First-principles data

Compound & Symmetry & Case & Theory & Remark & Result & observed \\
\hline
tetragonal LaNiPdSn$_{2}$ & P4/nmm, no. 129 & - & r2SCAN & - & Fermi-level density of states 0.60 per eV per atom & - \\
monoclinic CsNaIn$_{2}$I$_{4}$ & P2/m, no. 10 & - & r²SCAN+rVV10 & - & hull distance 96 meV per atom; cohesive energy E$_{c}$ 2.61 eV/atom; density 4.27 g/cc; formation energy E$_{f}$ calculated with spin–orbit coupling (SOC) -0.968 eV/atom & - \\
tetragonal CaAg$_{2}$F$_{8}$ & I422, no. 97 & at 300 K & r2SCAN & - & 100 × F$_{cubic}$/F$_{harmonic}$ at classical thermal displacements 18; percent 4-phonon contribution to τ⁻¹ of heat-carrying phonons 26; percent of lattice heat conduction due to interband phonon tunneling 18 & - \\
tetragonal Mg$_{4}$CdS$_{5}$ & I$\bar{4}$m2, no. 119 & Va$_{\mathrm{S}}$, site 4f at 0 0.5 0.05 & r²SCAN with HSE06 band edges & - & (0/2+) transition level above the valence band 1.63 eV; (0/2+) transition level below the conduction band 2.10 eV; (-/0) acceptor level above the valence band 3.72 eV; (-/0) acceptor level below the conduction band 0.01 eV & - \\
trigonal Bi$_{5}$SbTe$_{9}$ & P3m1, no. 156 & Va$_{\mathrm{Te}}^{0}$ (site 5 of 9), 45-atom cell & HSE06+D3(BJ) & - & theoretical maximum gap around the Fermi energy 0.669 eV; theoretical E$_{gap}$ (HOMO-LUMO) 0.669 eV & - \\
Imma SiB$_{3}$ (010)/Fd$\bar{3}$m Ge (100) interface, coincidence cell 2 & - & - & r²SCAN+rVV10 with HSE06 band edges & - & VBO (SiB$_{3}$ relative to Ge) -0.731 eV; CBO (SiB$_{3}$ relative to Ge) 0.788 eV & - \\
C14H24N2NiO15P4 & C2/c & at 0.5 GPa & rVV10 & - & average volume per atom 9.2 Å³/atom & C14H24N2NiO15P4 (C2/c) at ambient pressure: volume = 9.56 Å³/atom (293 K, diffraction) \\
trigonal RbKPb$_{2}$Sb$_{2}$ & P3m1, no. 156 & - & PET-MAD-S 1.6 (machine-learned potential) & without LO-TO splitting & top zone-centre optical mode 144 cm-1 & - \\
tetragonal Co$_{2}$In$_{2}$O$_{7}$ & I4$_{1}$/amd, no. 141 & - & r²SCAN+U & - & shortest Co–O distance 1.86 Å; shortest In–O distance 2.08 Å & - \\
rhombohedral BaAl$_{2}$O(BO$_{3}$)$_{2}$ & R32, no. 155 & - & r2SCAN & - & electron effective mass m* 0.55 m0 & - \\
La2Zn2O5 & Pnma & (010) surface, ending in ZnO over O, from the bulk band edges & r2SCAN & - & surface EA 2.40 eV & - \\
monoclinic KNaFeCl$_{4}$ & P2$_{1}$, no. 4 & - & r²SCAN+U+rVV10 & - & net spin moment 0.00 Bohr magnetons per atom & - \\
rhombohedral Pa$_{2}$O$_{2}$Se$_{2}$S & R$\bar{3}$m, no. 166 & - & HSE06 & - & theoretical minimum direct band gap 1.23 eV; theoretical electronic band gap E$_{g}$ with SOC included 1.05 eV; theoretical direct band gap with SOC 1.05 eV & - \\
monoclinic gold(III) phosphate & C2/c, no. 15 & - & r²SCAN with spin–orbit coupling & - & spin-splitting energy ΔE (VB) 0.00 meV; valence-band linear Rashba/Dresselhaus spin-splitting coefficient 0.00 eV Å; conduction-band spin splitting Δ$_{c}$ 0.00 meV; spin-splitting parameter α of the conduction band 0.00 eV Å & - \\
tetragonal Sc$_{4}$FeCo & P4/mmm, no. 123 & - & r²SCAN with spin–orbit coupling & - & orbital moment per Co atom (M ∥ c) 0.043 Bohr magnetons; μ$_{orb}$ of Co (spins ∥ a) 0.044 Bohr magnetons & - \\
monoclinic Ga$_{2}$AlAsTe$_{3}$ & Cm, no. 8 & - & HSE06 with spin–orbit coupling & - & intrinsic Seebeck coefficient along the direction of highest electrical conductivity at 600 K 146 μV/K; intrinsic Seebeck coefficient along the direction of highest electrical conductivity at 900 K 90 μV/K; Seebeck coefficient S of the undoped material at 600 K along the axis of second-highest conductivity -580 μV/K; Seebeck coefficient S of the undoped material at 900 K along the axis of second-highest conductivity -461 μV/K; S (undoped, third-best conducting axis, 600 K) -710 μV/K; S (undoped, third-best conducting axis, 900 K) -520 μV/K & - \\